DFT results

At the r2SCAN+rVV10 level, Sb₂Se [P3̄m1] shows a bulk elastic modulus of 37 GPa.
At the DFT (r2SCAN) level, germanium dioxide [Fddd] shows an atomic volume of 16.4 Å³/atom. Experiment gives GeO2 (P42/mnm) a volume of 9.21 Å³/atom (diffraction).
According to DFT (r2SCAN), tricobalt boride [Pnma] (remark: another defect is cheaper) has a lowest energy change on exchanging the positions of two dissimilar atoms of 2.30 eV.
According to r2SCAN+rVV10, Ba₄Np₃S₁₀ [I4/mmm] has a maximum local spin magnetic moment μ_spin within a sphere of 2.85 Bohr magnetons.
At the hybrid DFT (HSE06) level, Nd2MgIrO6 [P21/c] (remark: 4f levels left out) shows a calculated electronic band gap of 1.52 eV.
According to DFT (PBEsol), NaInZrF₆ [P312] (in the NaInTiF₆ lattice) has a static dielectric constant κ of 9.7.
At the DFT (r2SCAN) level, Zr₄Ru₃Ir [Pmmm] shows a density of electronic states at ε_F of 0.46 per eV per atom.
According to DFT (r2SCAN), Sr₂Pd₁₅Au₂ [R3̄m] has a Sr 4d partial density of states at the Fermi level per eV per Sr atom of 0.16, a Pd 4d partial density of states at the Fermi level per eV per Pd atom of 1.15 and an Au 5d partial density of states at the Fermi level per eV per Au atom of 0.15.
According to DFT (r2SCAN), Sr₂Ag₂Sn [P4/mbm] has a plasma frequency ω_p of 3.85 eV, a √⟨v_F²⟩ of 6.35 ×10⁵ m/s, a ρ·λ of 22.3 ×10⁻¹⁶ Ω m², a ħω_p,min of 2.88 eV, a ħω_p (max) of 5.29 eV and a resistivity scaling figure of merit ρλ for the best axis of 12.6 ×10⁻¹⁶ Ω m².
At the r2SCAN+U level, the random-alloy phase of CaₓSr₁₋ₓNi₄O₈ (x = 0.6) [R3̄m] shows a ⟨d_NN(Ca–O)⟩ of 2.39 angstrom and a ⟨d_NN(Sr–O)⟩ of 2.48 angstrom.
At the HSE06 with spin–orbit coupling level, the interface of Si₁₋ₓGeₓ (x = 0.625) with Si₁₋ₓSnₓ (x = 0.09375), coherently strained to (001)-oriented Si shows a band offset CBM(second layer) − CBM(first layer) of -0.261 eV, a calculated band gap E_g of the first layer of 0.693 eV and a calculated band gap E_g of the second layer of 0.693 eV.
According to DFT (r2SCAN), NiCo₂Te₄ [C2/m] has a C44 of 50.2 GPa, a C55 of 42.3 GPa, a C66 of 36.4 GPa, a C15 of -14.6 GPa, a C25 of 4.6 GPa and a C35 of -7.2 GPa.
At the hybrid DFT (HSE06) level, CsH₂ICl₈ [P1̄] shows a calculated E_g (direct) of 3.04 eV, a calculated SOC-corrected band gap of 2.77 eV and a calculated minimum direct band gap with spin-orbit coupling of 2.77 eV.
According to rSCAN, Al2B6N5P3 [P3m1] has a calculated electronic band gap of 0.45 eV.
At the r2SCAN+rVV10 level, KTl₂BS₃ [P2₁/m] shows a K 3p electron count per atom (filled states) of 6.0, a centroid of the occupied K 3p PDOS (E_VBM = 0) of -13.86 eV, a Tl 6s electron count per atom (filled states) of 1.8, a centroid of the occupied Tl 6s PDOS (E_VBM = 0) of -4.55 eV, a Tl 6p electron count per atom (filled states) of 1.0 and a B 2p electron count per atom (filled states) of 2.3.
At the hybrid DFT (HSE06) level, SrB2PbO6 [R-3] (-1.5% biaxial strain in the (0001) plane) shows a calculated electronic band gap of 3.80 eV.